PET-MAD, harmonic (on a structure that the potential relaxed and DFT didn't) run on MgCuSn (No. 129) finished: upper-to-lower edge frequency ratio of the lowest phonon band gap (machine-learning potential, 1 if no gap) = 1.13, ZPE (MLIP) = 26.6 meV/atom, S_vib (298 K, MLIP) = 114.6 J/(mol K), MLIP harmonic CV(298 K) = 71.4 J/(mol K)
r²SCAN, harmonic run on Pt₂CuAl (No. 139) finished: r2SCAN ratio of the top to the bottom of the first phonon gap (1 if gapless) = 1.15, zero-point energy EZP from r2SCAN phonons = 31.1 meV/atom, entropy of lattice vibrations at 298 K at the r2SCAN level = 136.8 J/(mol K)
PBEsol, quasi-harmonic to first order, at constant pressure, with the electrons' part, if any run on AuCu3-type YIn₃ finished: Cp at 300 K (PBEsol) = 101.6 J/(mol K)
PBEsol run on face-centered cubic Pt finished: average linear CTE at 300 K = 8.161 ppm/°C, average Grüneisen parameter at 300 K = 2.557, isobaric heat capacity Cp at T = 300 K = 25.76 J/(mol K), standard entropy at 298.15 K = 40.64 J/(mol K) [expt.: linear thermal expansion coefficient 8.9 10⁻⁶/K (fcc, 293 to 313 K), Grüneisen parameter 2.63, heat capacity 25.3 J/(mol K), standard entropy 9.95 cal/(mol K) (Ag type (fcc), 298 K)]
PET-OMat, harmonic, at constant volume, on a structure that the potential relaxed and DFT didn't run on GdPdAs (No. 160) finished: MLIP harmonic CV(298 K) = 72.6 J/(mol K)
r²SCAN, harmonic run on TeO₃ (No. 167) finished: r2SCAN ratio of the top to the bottom of the first phonon gap (1 if gapless) = 1.25, zero-point energy EZP from r2SCAN phonons = 78.0 meV/atom, entropy of lattice vibrations at 298 K at the r2SCAN level = 62.4 J/(mol K) [expt.: standard entropy 63.48 J/(mol K) (298 K)]
r²SCAN, harmonic run on wurtzite InN finished: entropy of lattice vibrations at 298 K at the r2SCAN level = 45.2 J/(mol K), lowest wavenumber of the cell-doubling phonons calculated with r2SCAN (negative if imaginary) = 66 cm-1, highest Γ-point phonon frequency without LO-TO splitting (r2SCAN) = 573 cm-1, average phonon frequency (r2SCAN) = 331 cm-1, zero-point energy EZP from r2SCAN phonons = 61.5 meV/atom, r²SCAN minimum phonon frequency (negative if imaginary, otherwise set to 0) = 0 cm-1 [expt.: standard entropy 10.4 cal/(mol K) (298.15 K); InN (F-43m): highest zone-centre phonon 457 cm⁻¹ (film, Raman scattering)]
PET-OMat, harmonic, on a structure that the potential relaxed and DFT didn't run on Ba₂NiMnO₆ (No. 166) finished: upper-to-lower edge frequency ratio of the lowest phonon band gap (machine-learning potential, 1 if no gap) = 1.1, ZPE (MLIP) = 53.2 meV/atom, S_vib (298 K, MLIP) = 242 J/(mol K)
PBEsol, harmonic run on NaBaSb (No. 189) finished: ratio of upper to lower edge frequency of the lowest phonon band gap (PBEsol, 1 if no gap) = 1.2, harmonic ZPVE at the GGA-PBEsol level = 18.7 meV/atom, S_vib (298 K, PBEsol) = 135.9 J/(mol K), constant-volume heat capacity at 298 K (PBEsol, harmonic approximation) = 73.2 J/(mol K)
r²SCAN, quasi-harmonic to first order, at constant pressure, with the electrons' part, if any run on CaSiP₂ (No. 19) finished: heat capacity at constant pressure at 300 K (r2SCAN) = 86.4 J/(mol K)
r²SCAN, quasi-harmonic to first order, at constant pressure, with the electrons' part, if any run on Li₂MgBr₄ (No. 31) finished: heat capacity at constant pressure at 300 K (r2SCAN) = 165.9 J/(mol K)
PBEsol, harmonic run on AcSb (No. 225) finished: S_vib (298 K, PBEsol) = 95.8 J/(mol K), min ωph(q) over cell-doubling q (PBEsol, < 0 if imaginary) = 48 cm-1, highest zone-centre vibrational frequency in PBEsol neglecting LO–TO splitting = 103 cm-1, PBEsol mean phonon frequency ⟨ω⟩ = 89 cm-1, harmonic ZPVE at the GGA-PBEsol level = 16.5 meV/atom, ratio of upper to lower edge frequency of the lowest phonon band gap (PBEsol, 1 if no gap) = 1
PBEsol, harmonic, at constant volume run on CsKNaSb (No. 216), element: Na finished: constant-volume heat capacity at 298 K (PBEsol, harmonic approximation) = 98.0 J/(mol K)
a learned potential, harmonic, at constant volume, on a structure that the potential relaxed and DFT didn't run on TiReH₃ (No. 129), element: H finished: MLIP harmonic CV(298 K) = 52.5 J/(mol K)
a learned potential, harmonic, on a structure that the potential relaxed and DFT didn't run on Cs₂RbI₃ (No. 12) finished: upper-to-lower edge frequency ratio of the lowest phonon band gap (machine-learning potential, 1 if no gap) = 1, ZPE (MLIP) = 10.3 meV/atom, S_vib (298 K, MLIP) = 359.4 J/(mol K)
PBEsol, quasi-harmonic to first order, at constant pressure, with the electrons' part, if any run on OsPdP6 (C2/m) finished: Cp at 300 K (PBEsol) = 168.0 J/(mol K)
PET-OMAD-S (machine-learned potential) run on AgAl (I41/amd) finished: lowest zone-centre optic mode frequency (negative when imaginary) = 109.2 cm-1, average linear CTE at 300 K = 24.50 ppm/°C, linear thermal expansion coefficient perpendicular to the c axis at 300 K = 30.31 ppm/°C, αc at 300 K = 12.88 ppm/°C, average Grüneisen parameter at 300 K = 2.991, isobaric heat capacity Cp at T = 300 K = 50.28 J/(mol K)
PBEsol run on Al3PSb2 (P3m1) finished: lowest zone-centre optic mode frequency (negative when imaginary) = 44.26 cm-1, average linear CTE at 300 K = 3.449 ppm/°C, linear thermal expansion coefficient perpendicular to the c axis at 300 K = 3.879 ppm/°C, αc at 300 K = 2.588 ppm/°C, average Grüneisen parameter at 300 K = 0.444, isobaric heat capacity Cp at T = 300 K = 133.68 J/(mol K)
PBEsol run on ScYAlN3 (P3m1) finished: lowest zone-centre optic mode frequency (negative when imaginary) = 146.6 cm-1, average linear CTE at 300 K = 8.995 ppm/°C, linear thermal expansion coefficient perpendicular to the c axis at 300 K = 8.995 ppm/°C, αc at 300 K = 8.995 ppm/°C, average Grüneisen parameter at 300 K = 1.929, isobaric heat capacity Cp at T = 300 K = 117.06 J/(mol K)
PBEsol run on LiIO₃ (No. 173) finished: standard entropy at 298.15 K = 108.00 J/(mol K)
PBEsol run on β-CoAl finished: average linear CTE at 300 K = 9.074 ppm/°C, average Grüneisen parameter at 300 K = 1.666, isobaric heat capacity Cp at T = 300 K = 43.84 J/(mol K), standard entropy at 298.15 K = 41.98 J/(mol K) [expt.: standard entropy 54.4 J/(mol K) (cubic, 298 K)]
PBEsol run on Na₄Mg₃ZnAs₄ (No. 121) finished: average linear CTE at 300 K = 22.41 ppm/°C, average Grüneisen parameter at 300 K = 1.379, isobaric heat capacity Cp at T = 300 K = 290.5 J/(mol K), standard entropy at 298.15 K = 417.0 J/(mol K)
PET-OMAD-S (machine-learned potential) run on CdHgSSe (No. 156) finished: standard entropy at 298.15 K = 176.08 J/(mol K)
PET-OMat, harmonic, at constant volume, on a structure that the potential relaxed and DFT didn't run on CrNiRh (No. 51) finished: MLIP harmonic CV(298 K) = 70.2 J/(mol K)
PBEsol run on VO (No. 221) finished: lowest zone-centre optic mode frequency (negative when imaginary) = 191.8 cm-1, average linear CTE at 300 K = 5.661 ppm/°C, average Grüneisen parameter at 300 K = 1.478, isobaric heat capacity Cp at T = 300 K = 38.40 J/(mol K), standard entropy at 298.15 K = 32.42 J/(mol K) [expt.: VO (Fm-3m): heat capacity 10.86 cal/(mol K) (298 K), standard entropy 39 J/(mol K) (298 K)]
PET-OMAD, anharmonic (SCPH), at 300 K (on a structure that the potential relaxed and DFT didn't) run on LiCd₄P₃ (No. 119), temperature: 300 finished: volume at 300 K from SCPH with a machine-learned potential = 22.37 Å3/atom, vibrational entropy at 300 K by SCPH in a learned potential = 306.4 J/(mol K)
PBEsol run on AlB2-type LuB2 (P6/mmm) finished: lowest zone-centre optic mode frequency (negative when imaginary) = 362.4 cm-1, average linear CTE at 300 K = 6.029 ppm/°C, linear thermal expansion coefficient perpendicular to the c axis at 300 K = 5.077 ppm/°C, αc at 300 K = 7.934 ppm/°C, average Grüneisen parameter at 300 K = 1.261, isobaric heat capacity Cp at T = 300 K = 53.40 J/(mol K)
PBEsol run on NiH (No. 225) finished: average linear CTE at 300 K = 14.61 ppm/°C, average Grüneisen parameter at 300 K = 2.197, isobaric heat capacity Cp at T = 300 K = 34.16 J/(mol K), standard entropy at 298.15 K = 33.14 J/(mol K)
PBEsol run on TaSiAs (No. 129) finished: lowest zone-centre optic mode frequency (negative when imaginary) = 93.57 cm-1, average linear CTE at 300 K = 7.031 ppm/°C, linear thermal expansion coefficient perpendicular to the c axis at 300 K = 7.213 ppm/°C, αc at 300 K = 6.665 ppm/°C, average Grüneisen parameter at 300 K = 1.567, isobaric heat capacity Cp at T = 300 K = 67.92 J/(mol K)
LDA run on rock-salt ZrN finished: average linear CTE at 300 K = 5.807 ppm/°C, average Grüneisen parameter at 300 K = 1.759, isobaric heat capacity Cp at T = 300 K = 39.66 J/(mol K), standard entropy at 298.15 K = 36.92 J/(mol K) [expt.: linear thermal expansion coefficient 7.2 10⁻⁶/K (mean), heat capacity 40.4 J/(mol K) (298 K), standard entropy 39 J/(mol K) (cubic)]
r²SCAN, harmonic run on LaRhPtGeSi (No. 129) finished: r2SCAN ratio of the top to the bottom of the first phonon gap (1 if gapless) = 1.33, zero-point energy EZP from r2SCAN phonons = 31.1 meV/atom, entropy of lattice vibrations at 298 K at the r2SCAN level = 172.0 J/(mol K)
PBEsol run on antiperovskite CdCNi₃ (No. 221) finished: lowest zone-centre optic mode frequency (negative when imaginary) = 126.8 cm-1, average linear CTE at 300 K = 9.398 ppm/°C, average Grüneisen parameter at 300 K = 1.807, isobaric heat capacity Cp at T = 300 K = 111.20 J/(mol K), standard entropy at 298.15 K = 144.20 J/(mol K)